Compound  Symmetry  System  measured  Theory  Remark  Result
Ba3CaRhO6  R-3c  -  -  r²SCAN  -  avg. Bader charge (Ba) 1.53 e; avg. Bader charge (Ca) 1.52 e; avg. Bader charge (Rh) 1.48 e; avg. Bader charge (O) -1.27 e
NaGdOSe  #119  -  -  r²SCAN  -  ⟨V_Bader⟩(Na) 9.9 Å^3; ⟨V_Bader⟩(Gd) 16.9 Å^3; ⟨V_Bader⟩(O) 15.0 Å^3; ⟨V_Bader⟩(Se) 43.4 Å^3
Fe3Rh4In  #123  -  -  r²SCAN  -  L* 80; CIE a* 1; b* coordinate in CIELAB colour space -2; C* value in CIELAB color space 2
Zr3Sn4Sb2  #5  -  -  r²SCAN  -  density of states at the Fermi level with spin-orbit coupling 0.33 per eV per atom
YB4  P4/mbm  -  bulk modulus = 185 GPa (powder, high-pressure X-ray diffraction)  r²SCAN  -  bulk modulus K 184 GPa
Y3IrPd2  #65  -  -  r²SCAN  metallic, and in good metals electrons carry most of the heat  Pugh ratio (K/G) 2.88; longitudinal speed of sound 4.22 km s⁻¹; transverse sound velocity 2.05 km s⁻¹; mean sound speed 2.31 km s⁻¹; Debye characteristic temperature 249 K; lower limit of lattice thermal conductivity 0.61 W m⁻¹ K⁻¹
ZrNi2Ga3  #191  -  -  r²SCAN  -  bulk modulus K 154 GPa
non-crystalline Si0.62Ca0.38O1.219N0.268  -  -  -  r²SCAN+rVV10  a learned potential made the glass; this method failed its lab check; its conductivities tend to be low  thermal conductivity (Allen-Feldman, 100 K) 0.462 W m⁻¹ K⁻¹; thermal conductivity (Allen-Feldman, 150 K) 0.641 W m⁻¹ K⁻¹; thermal conductivity (Allen-Feldman, 200 K) 0.760 W m⁻¹ K⁻¹; thermal conductivity (Allen-Feldman, 250 K) 0.843 W m⁻¹ K⁻¹; thermal conductivity (Allen-Feldman, 400 K) 0.983 W m⁻¹ K⁻¹; thermal conductivity (Allen-Feldman, 500 K) 1.03 W m⁻¹ K⁻¹
Zr3NiPt2Zn2Al  #38  -  -  r²SCAN  -  L* 81; CIE a* 0.00; b* coordinate in CIELAB colour space 5; C* value in CIELAB color space 5
BaAl4Se7  #7  structure relaxed with r2SCAN+rVV10  -  HSE06 with spin-orbit coupling  -  computed band gap 3.3 eV
Ba4Mg(CN2)4F2  P21/c  -  -  r²SCAN  -  effective electron mass at 12° to the ab-plane normal 1.3 m_e; m_e*[010] 1.9 m_e; electron effective mass along a direction 12° from [100] 4.2 m_e
Zn6Ga10Ge9N26  #143  -  -  r²SCAN  -  enthalpy of formation -0.4 eV per atom
CuAl (001)/YGa2 (0001) junction  -  -  -  r²SCAN+rVV10  -  ideal work of separation (W_sep) 2.91 J/m2; shortest nearest-neighbour distance across the interface 2.58 Å; Φ(CuAl) − Φ(YGa2) 0.722 eV
Cu6SnGe  #187  -  -  r²SCAN  -  number of electrons in occupied 4s states per Ge atom 1.6; centre of gravity of the occupied Ge 4s states with respect to the Fermi energy -8.85 eV; number of electrons in occupied 4p states per Ge atom 3.4; centre of gravity of the occupied Ge 4p states with respect to the Fermi energy -4.01 eV
CH3CeO7S  #76  -  -  r²SCAN+U  -  total magnetic moment per atom 0.1 μ_B/atom
NiAu2GaO6  #15  at T = 600 K  -  r²SCAN+U  -  median group velocity of heat-carrying phonons along the direction of highest thermal conductivity 2.1 km s⁻¹; median lifetime of heat-carrying phonons along the direction of highest thermal conductivity 8.2 ps
Ga2NAs  P-4m2  +1.5% shear strain between [110] and [001]  -  PET-OMat-S (machine-learned potential)  without LO-TO splitting  top zone-centre optical mode 483 cm^-1
hexagonal antiperovskite Ba3SbN  #194  point defect Sb_i  -  HSE  -  (+1/−1) defect level above the top of the valence band 0.44 eV; (+1/−1) defect level below the bottom of the conduction band 0.99 eV
LaNi4As3  #123  -  -  r²SCAN  metallic, and in good metals electrons carry most of the heat  Pugh ratio (K/G) 3.36; longitudinal speed of sound 4.23 km s⁻¹; transverse sound velocity 1.95 km s⁻¹; mean sound speed 2.20 km s⁻¹; Debye characteristic temperature 260 K; lower limit of lattice thermal conductivity 0.71 W m⁻¹ K⁻¹
C5H7N3S  P21/c  -  -  r²SCAN+rVV10  -  distance to the convex hull 197 meV per atom; cohesive energy 4.56 eV per atom; crystal density 1.51 g/cm3
BaMgGe  P4/nmm  -  -  r²SCAN  -  EFG tensor eigenvalue V_zz for Ba 4.71 ×10²¹ V/m²; η_Q(Ba) 0.00; abs(C_Q) for Ba 26.9 MHz; Ba NQR frequency ν_NQR (highest line) 13.4 MHz; EFG tensor eigenvalue V_zz for Mg 0.02 ×10²¹ V/m²; EFG tensor eigenvalue V_zz for Ge 2.61 ×10²¹ V/m²
Zr2Ti2Ag  #67  (2,2) superlattice  -  HSE  doubtful: the cells may differ in a second way, such as a distortion that only some of them made, so their differences needn't come from the stated change  density of states within about 0.4 eV of the Fermi energy 0.752 states/eV per atom
Zr4N3  #160  +1.6% (0001) biaxial strain  -  MACE-MPA-0 (machine-learned potential)  -  volume per atom 14 Å³ per atom
V6ON5  #139  -  -  GGA-PBEsol  -  density of states within about 0.4 eV of the Fermi energy 0.752 states/eV per atom
SrCu2B2O6  #140  point defect Fe_Cu, on 1 of 8 sublattice sites  -  r²SCAN  not the ground state; doubtful: the moment doesn't fit the electron count, so bands are partly filled on this k-mesh  net spin magnetisation per cell 10.9 μ_B; maximum site-projected spin moment 3.424 μ_B
Ac2SiCl2  #164  -  -  r²SCAN+rVV10  -  Pugh ratio (K/G) 1.96; longitudinal speed of sound 3.82 km s⁻¹; transverse sound velocity 2.11 km s⁻¹; mean sound speed 2.35 km s⁻¹; Debye characteristic temperature 222 K; lower limit of lattice thermal conductivity 0.45 W m⁻¹ K⁻¹
Ru(0001) on N-ended TaN(10−12) (tungsten carbide structure)  -  -  -  r²SCAN+rVV10  -  separation work 3.07 J/m2; work of adhesion (lesser of the work of separation and twice the metal surface energy) 3.07 J/m2; angle of contact 93.1 degrees; interface spacing 1.57 Å
TiSe3  #63  -  -  GFN1-xTB (tight binding)  -  volume per atom 19 Å³ per atom
Sc6Sn2As  #189  -  -  r²SCAN  -  electronic DOS at the Fermi energy 0.87 per eV per atom
Cu2MnGa  #225  -  -  r²SCAN-L  -  enthalpy of formation -0.1 eV per atom
RbBCl4  #114  -  -  r²SCAN+rVV10  -  electron band mass 0.86 m_e
TlCd4O5  #166  -  -  r²SCAN  -  enthalpy of formation -1.1 eV per atom